Computed values

Compound & Space group & System & experimental value & Functional & Remark & Result \\
\hline
orthorhombic LaMnGaO5 & Pbam, no. 55 & (100) face & - & r2SCAN+U & - & surface formation energy 1.26 J m-2 \\
monoclinic Ba2Mg2As2O & C2/m, no. 12 & - & - & HSE06 & - & clamped-ion dielectric permittivity ε(∞) 6.87; optical index n 2.62; linear birefringence 0.122; R (below Eg) 0.200; high-frequency polarizability α∞ 26.8 Å³ per formula unit \\
Ir2Rh & I41/amd & (001) surface, 5.7 Å film & - & optB86b-vdW & - & N(E) within ~0.2 eV of EF 1.432 states/eV per atom \\
AlAs/AlP on AlAs0.4375P0.5625(110) & - & - & - & HSE06 + spin-orbit coupling & - & conduction band lineup (AlP measured from AlAs) -0.156 eV; valence band lineup (AlAs measured from AlP) 0.589 eV; calculated Eg(AlAs) 1.72 eV; calculated Eg(AlP) 2.16 eV \\
rhombohedral Sn3SbO4F3 & R3, no. 146 & - & - & r2SCAN & - & calculated band gap 2.83 eV \\
cubic Zn4OSe3 & P-43m, no. 215 & temperature: 300, carriers: holes, doping: 19 & - & r2SCAN & - & ħω_po 38 meV; P-wave modulus M as provided to AMSET 120 GPa \\
tetragonal La4InGe2 & I-42d, no. 122 & - & - & r2SCAN & - & small-sphere absorption in water over the 400–700 nm range 18 μm²/μm³; small-sphere absorption in water over the 700–1350 nm range 6.3 μm²/μm³ \\
I-42d CdSnP2(110) on I-42d AgInS2(110) & - & - & - & r2SCAN+rVV10 with dielectric-dependent hybrid r2SCAN band edges & not checked against measurements & valence band lineup (CdSnP2 measured from AgInS2) 0.64 eV; conduction band lineup (CdSnP2 measured from AgInS2) 0.17 eV \\
rhombohedral MgSe2 & R-3m, no. 166 & +2.4% (0001) biaxial strain & - & AM05 & - & min. optical phonon freq. at Γ (imag. as negative) 79.65 cm⁻¹ \\
tetragonal LiPuF4 & I4_1/a, no. 88 & - & - & r2SCAN+U & - & absolute local spin moment on Pu including SOC 4.30 μ_B \\
monoclinic Ta2IrPd6 & C2/m, no. 12 & - & - & r2SCAN & - & Vzz at the Ta nucleus 2.41 ×10²¹ V/m²; Ta quadrupolar coupling constant CQ (absolute value) 185 MHz \\
trigonal BaMg2P2 & P-3m1, no. 164 & - & - & r2SCAN+rVV10 and r2SCAN & - & centre wavenumber of the strongest Raman band 156 cm⁻¹; strongest Raman peak area as % of total spectral area 61; Raman efficiency dS/dΩ of the most intense line 790 ×10⁻⁹ per cm per sr; Raman efficiency (total) 1300 ×10⁻⁹ per cm per sr; directionally averaged high-frequency permittivity 7.25 \\
orthorhombic Ti2Sn & Cmcm, no. 63 & - & Ti2Sn (P63/mmc): volume 17.81 Å³/atom (diffraction) & r2SCAN & - & cell volume per atom 18.6 Å³/atom \\
monoclinic Sr2FePtO6 & P2_1/c, no. 14 & evaluated at temperature T = 600 K & - & r2SCAN+U & - & frequency at which the normalised accumulated lattice thermal conductivity reaches 50% 60 cm⁻¹; frequency at which the normalised accumulated lattice thermal conductivity reaches 90% 216 cm⁻¹ \\
tetragonal Mn2AlAu & P4/mmm, no. 123 & in the Mn2AlZn lattice & - & v2-sregTM & - & N(E) within ~0.2 eV of EF 0.926 states/eV per atom; Fermi velocity averaged over the Fermi surface 2.232 10⁵ m/s; spin polarization ratio near the Fermi energy -61.73 %; largest single-site spin moment (m_max) 2.621 μ_B \\
WMnIr2 & P4/mmm & - & - & r2SCAN & - & DOS at the Fermi level 0.57 per eV per atom \\
tetragonal Cd4BeS5 & I-4, no. 82 & Li_Be defect & - & HSE06 & - & (+/−) charge transition level above the VBM 0.48 eV; (+/−) charge transition level below the CBM 2.12 eV \\
orthorhombic MgPtPd4 & Cmmm, no. 65 & (100) face, 3.9 Å thin film & - & mBEEF & - & N(E) within ~0.2 eV of EF 1.182 states/eV per atom \\
rhombohedral AcMo(BO3)2 & R-3, no. 148 & - & - & r2SCAN+U & - & Vzz at the B nucleus 2.75 ×10²¹ V/m²; EFG asymmetry parameter η at the B site 0.00; B quadrupolar coupling constant CQ (absolute value) 2.70 MHz; highest nuclear quadrupole resonance frequency of boron 1.35 MHz; Vzz at the O nucleus -6.14 ×10²¹ V/m²; EFG asymmetry parameter η at the O site 0.92 \\
monazite-type strontium selenate & - & - & volume 14.52 Å³/atom (diffraction) & revPBE+D3 & - & cell volume per atom 14.9 Å³/atom \\
tetragonal HfAu2Zn & P4/mmm, no. 123 & - & - & r2SCAN & - & magnetic moment at the Hf site 0.37 μ_B \\
monoclinic Sr2ZnGe2 & C2/m, no. 12 & - & - & r2SCAN & - & enthalpy of formation -0.60 eV/atom \\
monoclinic La4GeBiS2 & P2/m, no. 10 & - & - & r2SCAN+rVV10 & - & DOS at the Fermi level 0.31 per eV per atom \\
monoclinic GdLu5N6 & C2/m, no. 12 & - & - & HSEsol & - & largest single-site spin moment (m_max) 6.951 μ_B \\
orthorhombic La5YAu6 & Immm, no. 71 & - & - & r2SCAN & - & unscreened plasma frequency 4.16 eV; root-mean-square Fermi velocity 5.00 ×10⁵ m/s; ρ0 × λ 15.5 ×10⁻¹⁶ Ω m²; minimum unscreened plasma frequency 4.00 eV; ωp,max 4.35 eV; resistivity × MFP along the best axis 13.9 ×10⁻¹⁶ Ω m² \\
cubic BiMn7O12 & - & (100) face, terminated by half a plane of O over 2 O and 4 Mn & - & r2SCAN & - & workfunction 4.63 eV \\
tetragonal ZrMnRh2 & P4/mmm, no. 123 & - & - & r2SCAN & - & saturation magnetic polarisation Js 0.87 T; DOS spin polarization at EF -52 % \\
monoclinic SnSi2O6 & C2/c, no. 15 & - & - & r2SCAN & - & clamped-ion dielectric permittivity ε(∞) 2.90; minimum optical phonon frequency at q = 0 126 cm⁻¹; ω_max(Γ) with LO–TO splitting 1210 cm⁻¹ \\
monoclinic MgCu2GeTeSe3 & Cm, no. 8 & - & - & PBEsol & - & min. optical phonon freq. at Γ (imag. as negative) 47.87 cm⁻¹ \\
trigonal AgPdAsO6 & P-31c, no. 163 & - & - & r2SCAN shifted to the HSE06 gap & - & RI at 589 nm (polarization ⊥ c) 2.10; refractive index along the c axis at 589 nm 1.23 \\
junction between Al0.125Ga0.875Sb and GaSb, (001) orientation, at the in-plane lattice constant of Al0.125Ga0.875Sb & - & - & - & HSE06 + spin-orbit coupling & - & conduction band lineup (GaSb measured from Al0.125Ga0.875Sb) -0.070 eV; valence band lineup (Al0.125Ga0.875Sb measured from GaSb) -0.063 eV; calculated Eg(Al0.125Ga0.875Sb) 0.711 eV; calculated Eg(GaSb) 0.579 eV \\
Pb2HfTiO6 & P21/c & - & - & r2SCAN & - & cell volume per atom 13.2 Å³/atom \\